Calculated properties

1. Sr2CuO2Br2 (I4/mmm): DFT (PBEsol) atomic volume 19 A^3/atom [experiment: volume 19.50 Å³/atom (diffraction)]